Calculated properties

Compound; Symmetry; System; Method; Remark; Result; measured
CsHgBr3 (cesium mercury bromide); Pm-3m, no. 221; -; r²SCAN+rVV10; metallic, and in good metals electrons carry most of the heat; "K/G 2.66; speed of sound (longitudinal) 2.89 km s⁻¹; speed of sound (transverse waves) 1.45 km s⁻¹; mean sound velocity vm 1.62 km s⁻¹; characteristic Debye temperature Θ 149 K; minimum lattice thermal conductivity κ_min 0.31 W/mK"; -
AlCdSbSe; R3m, no. 160; -; hybrid DFT (HSE06); -; "calculated smallest direct band-gap energy Eg,dir 1.27 eV; calculated electronic band gap Eg with SOC included 1.06 eV; calculated smallest same-k valence-to-conduction gap with SOC 1.06 eV"; -
InBi4 intermetallic; C2/m, no. 12; -; r²SCAN+rVV10; -; "unscreened plasma frequency 5.01 eV; root-mean-square Fermi velocity 8.39 ×10⁵ m/s; figure of merit ρ0λ 18.2 ×10⁻¹⁶ Ω m²; min. plasma freq. 3.79 eV; largest intraband plasma frequency 6.36 eV; resistivity × MFP along the best axis 13.3 ×10⁻¹⁶ Ω m²"; -
MgHfAuIn intermetallic; P4mm, no. 99; -; DFT (r2SCAN); -; "reflectance at 450 nm 56 %; reflectance at 550 nm 56 %; reflectance at 633 nm 57 %; reflectance at 650 nm 60 %"; -
Sc2GeS4 (100); Pnma, no. 62; top layer S, then Ge, from the bulk band edges; hybrid DFT (HSE06); -; surface IP 5.61 eV; -
LaYSe3 (lanthanum yttrium selenide); Pnma, no. 62; -; r²SCAN+rVV10; -; valence-band separation Ev1 − Ev2 0.00 eV; -
La2ScInO (lanthanum scandium indium oxide); P4/mmm, no. 123; -; DFT (r2SCAN); -; "interband ε2 at 0.5 eV 24; interband ε2 at 0.75 eV 39; interband ε2 at 1 eV 36; interband ε2 at 1.25 eV 32; interband ε2 at 1.5 eV 24; interband ε2 at 2 eV 17"; -
Ta2MoN3 (tantalum molybdenum nitride); P-6m2, no. 187; neutral nitrogen vacancy (VN) (next to 6 Ta), 24-atom supercell, referenced to the pure elements; DFT (LDA); doubtful: it includes the strain energy of another functional's geometry; E_f 4.83 eV; -
Cu6TlO8I; Fm-3m, no. 225; -; DFT (r2SCAN); -; "unscreened plasma frequency 1.65 eV; root-mean-square Fermi velocity 2.16 ×10⁵ m/s; figure of merit ρ0λ 42.7 ×10⁻¹⁶ Ω m²; transport spin polarization 91 %"; -
IrPt5 intermetallic; C2/m, no. 12; -; DFT (r2SCAN); -; "interband ε2 at 0.5 eV 228; interband ε2 at 0.75 eV 90; interband ε2 at 1 eV 54; interband ε2 at 1.25 eV 40; interband ε2 at 1.5 eV 33; interband ε2 at 2 eV 23"; -
CuFeO3; R-3; gap: HSE06, wavelength: 589, thickness: 500; r²SCAN+U with independent particles and HSE06's gap, where absorption reaches 1 per μm; by direct transitions alone, 0.09 eV above the indirect gap; photon energy at α = 1 × 10⁴ cm⁻¹ 1.82 eV; -
Ta2Ni intermetallic; Fmmm, no. 69; -; DFT (r2SCAN); -; average volume per atom 15.4 Å3/atom; Ta2Ni (I4/mcm): volume 15.55 Å³/atom (diffraction)
YbCoO2H2Cl2; Pm, no. 6; -; r²SCAN+U+rVV10; -; "Yb 5d partial density of states at the Fermi level per eV per Yb atom 0.056; Yb 4f partial density of states at the Fermi level per eV per Yb atom 4.98; Co 3d partial density of states at the Fermi level per eV per Co atom 1.57; O 2p partial density of states at the Fermi level per eV per O atom 0.023; H 1s partial density of states at the Fermi level per eV per H atom 0.002; Cl 3p partial density of states at the Fermi level per eV per Cl atom 0.037"; -
Sc7NCl12; R-3, no. 148; -; DFT (r2SCAN); -; average volume per atom 21.3 Å3/atom; -
KTaN2 (potassium tantalum nitride); I-42d, no. 122; carbon on the nitrogen site (CN), 1 in every 16 substituted; DFT (r2SCAN); -; "net magnetic moment of the simulation cell (spin only) 1 μB; highest spin moment of any atom 0.429 μB"; -
Cd2ZnTe3 (cadmium zinc telluride); Cc, no. 9; aluminum on the zinc site (AlZn), at the chemical potential limit most favorable to the defect; r²SCAN+rVV10 with HSE06 band edges; -; "energy of formation for net charge +1 with the electron chemical potential at the VBM -0.95 eV; energy of formation for net charge 0 with the electron chemical potential at the VBM 0.80 eV; energy of formation for net charge -1 with the electron chemical potential at the VBM 3.30 eV"; -